Calculated properties

crystal, space group, method, highest mode slope [cm-1/GPa], highest mode Gruneisen parameter, least Gruneisen parameter of modes from 50 cm-1, bulk modulus [GPa], expt.
CaAu2O4, "I4_1/a, no. 88", r2SCAN, 3.4, 0.61, 0.2, 113, -
half-Heusler TiCoSb, -, r2SCAN, 3.3, 1.95, 1.71, 154, -
ilmenite-type CaSnO3, -, r2SCAN, 5.3, 1.15, 0.6, 134, "CaSnO3 (Pnma): bulk modulus = 166 GPa (powder, ultrasonic interferometry)"
Cr3Rh, "Pm-3n, no. 223", r2SCAN, 2.6, 1.13, 1.07, 117, -
AgCr2S4, "Fd-3m, no. 227", r2SCAN, 6.6, 1.54, -0.2, 87, -
Ti5GeSb2, I4/mcm, r2SCAN, 3.9, 1.47, 0.9, 128, -
α-AgGaO2, "R-3m, no. 166", r2SCAN, 5.4, 1.27, -1.0, 157, "bulk modulus = 172 GPa (delafossite, powder, high-pressure X-ray diffraction)"
ZnInGaS4, "I-4, no. 82", r2SCAN, 5.1, 0.64, 0.0, 44, -
Bi3TeS2, P-3m1, r²SCAN+rVV10, 4.6, 0.52, -0.5, 27, -
half-Heusler HfNiSn, "F-43m, no. 216", r2SCAN, 2.9, 1.79, 1.73, 138, -
diamond cubic Si, -, r2SCAN, 5.2, 0.98, 0.98, 97, "bulk modulus = 98 GPa (cubic diamond, 298 K)"
SrGd2O4, "Pnma, no. 62", r2SCAN, 3.8, 0.64, -0.7, 101, -
BaRu4Sb12, "Im-3, no. 204", r2SCAN, 5.1, 2.31, 0.0, 100, -